First-principles data

ScNi2Zn (P4/mmm, tetragonal) by hybrid DFT (HSE06) => bulk modulus 128 GPa
Sr2CuRuFe2Si4 (C222) by hybrid DFT (HSE06) => magnetic moment 0.6 μB per atom
Na3PtRh3O8 (R-3m) by DFT (r2SCAN) => field gradient Vzz (Na) -0.48 ×10²¹ V/m², field gradient's asymmetry (Na) 1, quadrupole coupling size (Na) 1.21 MHz, highest NQR line (Na) 0.699 MHz, field gradient Vzz (Rh) -1.26 ×10²¹ V/m², field gradient's asymmetry (Rh) 0.65
Sn3S4 (R-3m), electrons by HSE06 + SOC => Seebeck coefficient at 600 K (doping 1e+18 per cm³) 8 μV/K, Seebeck coefficient at 600 K (doping 1e+19 per cm³) 7 μV/K, Seebeck coefficient at 600 K (doping 1e+20 per cm³) 6 μV/K, Seebeck coefficient at 600 K (doping 1e+21 per cm³) -9 μV/K
FeCoRh2 (P4/mmm, tetragonal) by r²SCAN + SOC => magnetic anisotropy constant 0.67 MJ/m³, magnetic anisotropy energy 0.11 meV per magnetic atom, magnetic anisotropy field 1.0 T, magnetic hardness parameter 0.55, bound on the energy product 560 kJ/m³, spin magnetisation 1.68 T
ZrRhSi (Pnma, orthorhombic), (001) slab, outermost layer Rh, subsurface Si by DFT (r2SCAN) => work function 4.3 eV
Sr3In8Ge3 (Immm, orthorhombic) by DFT (r2SCAN) => plasma frequency 3.55 eV, rms Fermi velocity 5.76 ×10⁵ m/s, resistivity times mean free path 24.2 ×10⁻¹⁶ Ω m², lowest plasma frequency 3.03 eV, highest plasma frequency 4.40 eV, resistivity times mean free path along best axis 17.3 ×10⁻¹⁶ Ω m²
BaGd2PdO5 (P4/mbm, tetragonal), (101) slab, outermost layer Gd, subsurface 2 O by DFT (r2SCAN) => calculated gap at face 1.14 eV
Y2PdAs2 (P6_3mc, hexagonal) by DFT (r2SCAN) => resistivity times mean free path along worst axis 121 ×10⁻¹⁶ Ω m²
MnFe2Si (Fm-3m), -2% biaxial strain in the (001) plane by DFT-PBEsol => density of states within about 0.2 eV of the Fermi level 0.844 states/eV per atom, mean Fermi velocity 1.405 10⁵ m/s, spin polarisation near the Fermi level 95.92 %, largest spin moment on one atom 2.356 μB, magnetocrystalline anisotropy (positive for an easy axis) -0.012 meV/atom, magnetocrystalline anisotropy per volume (positive for an easy axis) -0.185 MJ/m³
NdP3O9·3H2O (P-6, hexagonal) by DFT (r2SCAN) => largest longitudinal e 0.20 C/m², largest longitudinal d 3.3 pC/N, largest shear d 6.7 pC/N, size of hydrostatic d 0.0 pC/N, largest longitudinal g 56.6 mV m/N, largest thickness coupling k2 1.0 %
boron nitride (BN) (P6_3/mmc, hexagonal) by DFT (r2SCAN) => volume 9 Å³ per atom; vs experiment: volume = 9.04 Å³/atom (diffraction)
PbTcO4Cl (C2/m, monoclinic) by r²SCAN+rVV10 => formation energy -1.5 eV per atom
IrPd4In5 (P4/mmm, tetragonal) by DFT (r2SCAN) => shear modulus 37.6 GPa, Young's modulus 104 GPa, Poisson ratio 0.38, density 11.5 g/cm³, hydrostatic bulk modulus 145 GPa, universal anisotropy index 2.8
Th3PN6 (Cmc2_1, orthorhombic) by DFT (r2SCAN) => net spin moment (with spin-orbit coupling) 0.00 μB per formula unit
Zr3GeO8 (I-42m, tetragonal) by DFT-PBEsol => lowest optical phonon at the zone centre (negative if imaginary) 135.3 cm⁻¹, mean electronic relative permittivity 5.252, long-wavelength refractive index (mean over directions) 2.292, birefringence (extraordinary less ordinary index) -0.091
Nb4Co3Ni3Cu2 (Pm, monoclinic), in the Nb4Co3Ni3Al2 lattice by hybrid DFT (HSE06) (remark: doubtful: the cells may differ in a second way, such as a distortion that only some of them made, so their differences needn't come from the stated change) => density of states within about 0.4 eV of the Fermi level 0.772 states/eV per atom
MgO2 (Pa-3) by DFT (LDA) (remark: doubtful: it includes the strain energy of another functional's geometry) => formation energy -1.9 eV per atom; vs experiment: formation enthalpy = -148.9 kcal/mol, or -2.152 eV/atom (298 K)
Ca5(BO3)3F (Cm, monoclinic) by DFT (r2SCAN) => cohesive energy 6.31 eV per atom
Li4SrP2 (R-3m, rhombohedral), Sr on the Li site, Wyckoff 6c, x = 0, y = 0, z = 0.43, in the chemical potential limit that most favors the defect by r²SCAN with HSE06 band edges => formation energy with Fermi level at valence band top (charge +1) 0.06 eV, formation energy with Fermi level at valence band top (charge 0) 1.68 eV
Ca2Pd3Ag (R-3m, rhombohedral) by DFT (r2SCAN) => nearest neighbours (Pd–Ag) 2.72 Å, nearest neighbours (Ca–Pd) 3.20 Å
SrIrPtGe2 (P4/nmm, tetragonal) by DFT (r2SCAN) => field gradient Vzz (Sr) 0.73 ×10²¹ V/m², field gradient's asymmetry (Sr) 0.00, quadrupole coupling size (Sr) 5.40 MHz, highest NQR line (Sr) 0.900 MHz
AgInHfTe3 (Cmcm) by r²SCAN+rVV10 => electrons per atom (filled shells, Te 5s) 1.8, band centre from the valence band top (filled shells, Te 5s) -11.66 eV, electrons per atom (filled shells, Te 5p) 4.5, band centre from the valence band top (filled shells, Te 5p) -3.15 eV
Bi2PdZrO6 (C2, monoclinic), Mn on the Zr site by r²SCAN with HSE06 band edges (remark: further charges may be stable; Its formation energy is below zero at every Fermi level, so either the crystal takes up this defect in bulk, or a competing phase that would limit it isn't listed) => zero phonon line (hole capture at charge -1) 1.60 eV, relaxation energy (hole capture at charge -1) 0.63 eV, mean phonon energy (hole capture at charge -1) 45 meV, lower bound on the Huang Rhys factor (hole capture at charge -1) 14.1, classical barrier to nonradiative capture (hole capture at charge -1) 0.37 eV, emission peak if radiative (hole capture at charge -1) 0.97 eV
Ti2ON2 (P1, triclinic) by hybrid DFT (HSE06) => calculated least direct gap 2.03 eV, calculated band gap with spin-orbit coupling 2.03 eV
K3AgZn2Se4 (Cm, monoclinic) by DFT (r2SCAN) => volume 27 Å³ per atom
NiRu4P3 (P6_3mc, hexagonal) by DFT (r2SCAN) => reflectance (450 nm) 48 %, reflectance (550 nm) 48 %, reflectance (633 nm) 49 %, reflectance (650 nm) 50 %
Mg16Zn12Sn (Cm, monoclinic) by DFT (r2SCAN) => resistivity times mean free path along worst axis 24.5 ×10⁻¹⁶ Ω m²
Y5Sc3As4P4 (C2/m) by DFT (LDA) (remark: doubtful: it includes the strain energy of another functional's geometry) => formation energy -1.6 eV per atom
C12H13N5O2S (P-1, triclinic) by r²SCAN + SOC => valence spin splitting 0.00 meV, valence spin splitting coefficient α 0.00 eV Å, conduction spin splitting 0.00 meV, conduction spin splitting coefficient α 0.00 eV Å
ZnIn2GeN4 (Pmn2_1, orthorhombic) by DFT (r2SCAN) => shear modulus 73 GPa, Young's modulus 189 GPa
Li4CrNbW2O12 (P1, triclinic) by r²SCAN+U shifted to the HSE06 gap => refractive index at long wavelengths 2.23, electronic permittivity 4.95, refractive index at 589 nm 2.31, birefringence at long wavelengths 0.036, birefringence at 589 nm 0.045, Abbe number 20